Calculated properties

bixbyite V2O3 by HSE => maximum atomic magnetic moment μ_max 1.54 Bohr magnetons, magnetic polarization J 0.00 T, energetic preference for ferromagnetism over the lowest-lying alternative ordering -12 meV per magnetic atom; vs experiment: ordered moment = 0.4 μB (cubic bixbyite, for V, 4 K, neutron powder diffraction)
PtGa24B7N32 (space group P1, no. 1) by r²SCAN (remark: the magnetic order is undecided) => maximum atomic magnetic moment μ_max 0.30 Bohr magnetons, magnetic polarization J 0.02 T, energetic preference for ferromagnetism over the lowest-lying alternative ordering 0.0 meV per magnetic atom
Sc2Re (space group R-3m, no. 166) by r²SCAN (remark: the magnetic order is undecided) => maximum atomic magnetic moment μ_max 0.57 Bohr magnetons, magnetic polarization J 0.00 T, modulus of the electron spin polarization P(E_F) 0.00 %, energetic preference for ferromagnetism over the lowest-lying alternative ordering -1 meV per magnetic atom
Ba3NiO5 (space group I4/mcm, no. 140) by r²SCAN => maximum atomic magnetic moment μ_max 1.93 Bohr magnetons, magnetic polarization J 0.30 T, modulus of the electron spin polarization P(E_F) 100 %, energetic preference for ferromagnetism over the lowest-lying alternative ordering 7 meV per magnetic atom
Ba2NiAlN3 (space group P21/c, no. 14) by r²SCAN => maximum atomic magnetic moment μ_max 1.08 Bohr magnetons, magnetic polarization J 0.00 T, energetic preference for ferromagnetism over the lowest-lying alternative ordering -33 meV per magnetic atom
V2Cr3Si (space group P-1, no. 2) by r²SCAN => maximum atomic magnetic moment μ_max 2.43 Bohr magnetons, magnetic polarization J 0.00 T, modulus of the electron spin polarization P(E_F) 0.00 %
Li2RhO3 (space group C2/m, no. 12) by r²SCAN (remark: the magnetic order is undecided) => maximum atomic magnetic moment μ_max 0.55 Bohr magnetons, magnetic polarization J 0.22 T, modulus of the electron spin polarization P(E_F) 100 %, energetic preference for ferromagnetism over the lowest-lying alternative ordering 2 meV per magnetic atom
Ga16Sn7TcO32 (space group Cm, no. 8) by r²SCAN (remark: the magnetic order is undecided) => maximum atomic magnetic moment μ_max 3.28 Bohr magnetons, magnetic polarization J 0.07 T, energetic preference for ferromagnetism over the lowest-lying alternative ordering 0.0 meV per magnetic atom
Ho2Fe3Al (space group R-3m) by r²SCAN (remark: 4f moments left out) => maximum atomic magnetic moment μ_max 2.52 Bohr magnetons, magnetic polarization J 0.00 T, modulus of the electron spin polarization P(E_F) 0.00 %, energetic preference for ferromagnetism over the lowest-lying alternative ordering -91 meV per magnetic atom
KCu2Cl4F (space group P-1, no. 2) by r2SCAN+rVV10 => maximum atomic magnetic moment μ_max 0.61 Bohr magnetons, magnetic polarization J 0.00 T
Ni2RuRe3O11F (space group Amm2, no. 38) by r²SCAN => maximum atomic magnetic moment μ_max 1.56 Bohr magnetons, magnetic polarization J 0.12 T, modulus of the electron spin polarization P(E_F) 100 %
NaMn11Ge11O33(CO3) (space group P1) by HSE (remark: the magnetic order is undecided) => maximum atomic magnetic moment μ_max 4.22 Bohr magnetons, magnetic polarization J 0.06 T, energetic preference for ferromagnetism over the lowest-lying alternative ordering -8.8 meV per magnetic atom
2H-BaMnO3 (space group P63/mmc, no. 194) by r²SCAN => maximum atomic magnetic moment μ_max 2.39 Bohr magnetons, magnetic polarization J 0.00 T, energetic preference for ferromagnetism over the lowest-lying alternative ordering -159.8 meV per magnetic atom; vs experiment: ordered moment = 1.31 μB (for Mn, 1.7 K, neutron powder diffraction)
GaCr(BO3)2 (space group R-3) by r²SCAN => maximum atomic magnetic moment μ_max 2.46 Bohr magnetons, magnetic polarization J 0.41 T, energetic preference for ferromagnetism over the lowest-lying alternative ordering 1 meV per magnetic atom
NiAlS2 (space group I212121) by r²SCAN => maximum atomic magnetic moment μ_max 0.91 Bohr magnetons, magnetic polarization J 0.16 T, energetic preference for ferromagnetism over the lowest-lying alternative ordering 5 meV per magnetic atom
PbNi19O20 (space group P4/nmm, no. 129) by r2SCAN+U => maximum atomic magnetic moment μ_max 1.66 Bohr magnetons, magnetic polarization J 0.00 T, energetic preference for ferromagnetism over the lowest-lying alternative ordering -108 meV per magnetic atom
V2WAu2C2 (space group P63/mmc) by r²SCAN (remark: the magnetic order is undecided) => maximum atomic magnetic moment μ_max 0.35 Bohr magnetons, magnetic polarization J 0.00 T, modulus of the electron spin polarization P(E_F) 0.00 %, energetic preference for ferromagnetism over the lowest-lying alternative ordering -1 meV per magnetic atom
CoTi2WN5 (space group C2/m) by r²SCAN (remark: the magnetic order is undecided) => maximum atomic magnetic moment μ_max 1.26 Bohr magnetons, magnetic polarization J 0.00 T, modulus of the electron spin polarization P(E_F) 0.00 %, energetic preference for ferromagnetism over the lowest-lying alternative ordering -2 meV per magnetic atom
MnNiSi2 (space group P21/m, no. 11) by r²SCAN => maximum atomic magnetic moment μ_max 2.39 Bohr magnetons, magnetic polarization J 0.00 T, modulus of the electron spin polarization P(E_F) 0.00 %, energetic preference for ferromagnetism over the lowest-lying alternative ordering -65 meV per magnetic atom
Ta2Ni3Si (space group P63/mmc, no. 194) by r²SCAN => maximum atomic magnetic moment μ_max 0.57 Bohr magnetons, magnetic polarization J 0.44 T, modulus of the electron spin polarization P(E_F) 5 %, energetic preference for ferromagnetism over the lowest-lying alternative ordering 17 meV per magnetic atom
Na2FeRhO6 (space group P21/c, no. 14) by r2SCAN+U => maximum atomic magnetic moment μ_max 3.36 Bohr magnetons, magnetic polarization J 0.00 T, modulus of the electron spin polarization P(E_F) 0.00 %, energetic preference for ferromagnetism over the lowest-lying alternative ordering -60 meV per magnetic atom
Cu3Zn2O5 (space group C2, no. 5) by r²SCAN (remark: the magnetic order is undecided) => maximum atomic magnetic moment μ_max 0.60 Bohr magnetons, magnetic polarization J 0.10 T, energetic preference for ferromagnetism over the lowest-lying alternative ordering -51 meV per magnetic atom
Sr3CoIrO6 (space group R-3c, no. 167) by r²SCAN (remark: the magnetic order is undecided) => maximum atomic magnetic moment μ_max 2.64 Bohr magnetons, magnetic polarization J 0.32 T, energetic preference for ferromagnetism over the lowest-lying alternative ordering -1 meV per magnetic atom; vs experiment: ordered moment = 3.6 μB (for Co, 4 K, neutron powder diffraction)
Co3RuRh2 (space group R32, no. 155) by r²SCAN => maximum atomic magnetic moment μ_max 2.16 Bohr magnetons, magnetic polarization J 1.28 T, modulus of the electron spin polarization P(E_F) 33 %, energetic preference for ferromagnetism over the lowest-lying alternative ordering 9.5 meV per magnetic atom
Ti2SiC3 (space group R3m, no. 160) by r²SCAN (remark: the magnetic order is undecided) => maximum atomic magnetic moment μ_max 0.18 Bohr magnetons, magnetic polarization J 0.04 T, modulus of the electron spin polarization P(E_F) 4 %, energetic preference for ferromagnetism over the lowest-lying alternative ordering 0.0 meV per magnetic atom